Pt$_2$Si (diplatinum silicide) (I4/mmm) (+2.25% [100]/[001] shear strain) was studied in RPBE, where its density of states within about 0.2 eV of the Fermi level equals 0.258 states/eV per atom, its mean Fermi velocity equals 10.33 10⁵ m/s, its energy relative to the unstrained cell equals 1.439 meV/atom and its shear stress equals 1.248 GPa. Within LDA, BiS (Fm-3m) is found to have a density of states within about 0.2 eV of the Fermi level of 0.709 states/eV per atom and a mean Fermi velocity of 8.900 10⁵ m/s. Within r2SCAN, VMoC (I-4m2) is found to have a density of states within about 0.2 eV of the Fermi level of 0.702 states/eV per atom, a Drude plasma energy (mean over directions) of 3.771 eV, a Drude plasma energy (in the basal plane) of 4.381 eV, a resistivity times mean free path, ρλ (mean over directions) of 11.35 10⁻¹⁶ Ω m², a resistivity times mean free path, ρλ (in the basal plane) of 8.482 10⁻¹⁶ Ω m² and a resistivity times mean free path, ρλ (along c) of 35.02 10⁻¹⁶ Ω m². Within LDA, Ti3AlC (Pm-3m) (-0.75% biaxial strain in the (001) plane) is found to have a density of states within about 0.2 eV of the Fermi level of 0.595 states/eV per atom. TiWN (P3m1) was studied in r2SCAN, where its density of states within about 0.2 eV of the Fermi level equals 0.417 states/eV per atom, its mean Fermi velocity equals 5.411 10⁵ m/s, its shear modulus (Hill average) equals 139.9 GPa, its Young's modulus (Hill average) equals 359.0 GPa, its elastic constant C11 equals 487.3 GPa and its elastic constant C12 equals 130.6 GPa. Within LDA, gamma-TiAl (P4/mmm) (-2.4% uniaxial strain along [110], other dimensions held) is found to have a density of states within about 0.2 eV of the Fermi level of 0.896 states/eV per atom, a mean Fermi velocity of 3.758 10⁵ m/s, a Drude plasma energy (mean over directions) of 5.168 eV, a resistivity times mean free path, ρλ (mean over directions) of 8.099 10⁻¹⁶ Ω m², an energy relative to the unstrained cell of 4.824 meV/atom and a uniaxial stress, positive in tension of -4.222 GPa. LiPb2Sn (Fm-3m) was studied in r2SCAN, where its density of states within about 0.2 eV of the Fermi level equals 0.527 states/eV per atom and its mean Fermi velocity equals 8.501 10⁵ m/s. hcp hafnium metal (P6$_3$/mmc) was studied in PBE, where its density of states within about 0.2 eV of the Fermi level equals 0.797 states/eV per atom, its Drude plasma energy (mean over directions) equals 4.177 eV, its Drude plasma energy (in the basal plane) equals 4.108 eV, its Drude plasma energy (along c) equals 4.311 eV, its resistivity times mean free path, ρλ (mean over directions) equals 13.72 10⁻¹⁶ Ω m² and its resistivity times mean free path, ρλ (in the basal plane) equals 15.05 10⁻¹⁶ Ω m². TiHf$_2$C$_3$ (P$\bar{3}$m1) was studied in r2SCAN, where its density of states within about 0.2 eV of the Fermi level equals 0.126 states/eV per atom, its shear modulus (Hill average) equals 188.4 GPa, its Young's modulus (Hill average) equals 450.7 GPa, its elastic constant C11 equals 497.1 GPa, its elastic constant C12 equals 120.1 GPa and its elastic constant C13 equals 125.1 GPa. PdSiGe (I$\bar{4}$m2) (in the unit cell of PdPtGe) was studied in r2SCAN, where its density of states within about 0.2 eV of the Fermi level equals 0.327 states/eV per atom and its mean Fermi velocity equals 6.614 10⁵ m/s. RhRu (P$\bar{3}$m1) was studied in optB88-vdW, where its density of states within about 0.2 eV of the Fermi level equals 1.080 states/eV per atom and its mean Fermi velocity equals 4.376 10⁵ m/s. Co$_5$IrW$_2$ (Amm2) (in the unit cell of Ta$_2$IrCo$_5$) was studied in r2SCAN, where its density of states within about 0.2 eV of the Fermi level equals 0.522 states/eV per atom, its spin polarisation near the Fermi level equals 12.83 % and its largest spin moment on one atom equals 1.122 μB. Within PBEsol, Ta$_2$Si (ditantalum silicide) (I4/mcm) (+2% equibiaxial strain in (110)) is found to have a density of states within about 0.2 eV of the Fermi level of 0.559 states/eV per atom, a Drude plasma energy (mean over directions) of 3.422 eV, a resistivity times mean free path, ρλ (mean over directions) of 16.90 10⁻¹⁶ Ω m², an energy relative to the unstrained cell of 16.16 meV/atom and a mean in-plane stress, positive in tension of 7.879 GPa. B2 CdSc (Pm$\bar{3}$m) was studied in r2SCAN, where its density of states within about 0.2 eV of the Fermi level equals 0.861 states/eV per atom, its mean Fermi velocity equals 4.060 10⁵ m/s, its Drude plasma energy (mean over directions) equals 4.390 eV and its resistivity times mean free path, ρλ (mean over directions) equals 11.76 10⁻¹⁶ Ω m². LaAl2 (Fd-3m) (on the lattice of CaAl2) was studied in WC, where its density of states within about 0.2 eV of the Fermi level equals 0.621 states/eV per atom. Within PBEsol, Zr$_3$NbN$_4$ (P$\bar{6}$m2) is found to have a density of states within about 0.2 eV of the Fermi level of 0.380 states/eV per atom. Within PBE, ordered SnS$_{1.5}$Se$_{0.5}$ (P3m1) is found to have a density of states within about 0.2 eV of the Fermi level of 0.363 states/eV per atom. D022 Ga$_3$Nb (in the unit cell of NbAl$_3$) was studied in PBE+rVV10L, where its density of states within about 0.2 eV of the Fermi level equals 0.163 states/eV per atom and its mean Fermi velocity equals 3.351 10⁵ m/s. Within PBE, D022-TiGa3 (I4/mmm) is found to have a density of states within about 0.2 eV of the Fermi level of 0.374 states/eV per atom and a mean Fermi velocity of 5.402 10⁵ m/s. Within PBE, fcc platinum (at 10 gigapascals) is found to have a density of states within about 0.2 eV of the Fermi level of 1.697 states/eV per atom and a mean Fermi velocity of 4.504 10⁵ m/s. Within r2SCAN, TaVMoC2 (R3m) is found to have a density of states within about 0.2 eV of the Fermi level of 0.614 states/eV per atom, a shear modulus (Hill average) of 145.0 GPa, a Young's modulus (Hill average) of 370.9 GPa, an elastic constant C11 of 476.9 GPa, an elastic constant C12 of 129.8 GPa and an elastic constant C13 of 212.0 GPa. RhO2 (P42/mnm) was studied in PBEsol, where its density of states within about 0.2 eV of the Fermi level equals 0.596 states/eV per atom, its shear modulus (Hill average) equals 100.6 GPa, its Young's modulus (Hill average) equals 268.4 GPa, its elastic constant C11 equals 307.5 GPa, its elastic constant C12 equals 252.3 GPa and its elastic constant C13 equals 193.2 GPa. An isolated sheet of TaS$_2$ (tantalum disulphide) (two monolayers stacked with a 180° twist, sulfur above sulfur) was studied in LDA (VWN), where its density of states within about 0.2 eV of the Fermi level equals 0.497 states/eV per atom. Measurements on Ir (Fm-3m) find a product of resistivity and mean free path of 3.8 10⁻¹⁶ Ω m² (film, 295 K, by Fuchs' model, Fuchs-Sondheimer fit of resistivity against thickness). Within WC, fcc Ir (Fm-3m) is found to have a density of states within about 0.2 eV of the Fermi level of 0.910 states/eV per atom, a mean Fermi velocity of 7.926 10⁵ m/s, a Drude plasma energy (mean over directions) of 10.74 eV and a resistivity times mean free path, ρλ (mean over directions) of 3.670 10⁻¹⁶ Ω m².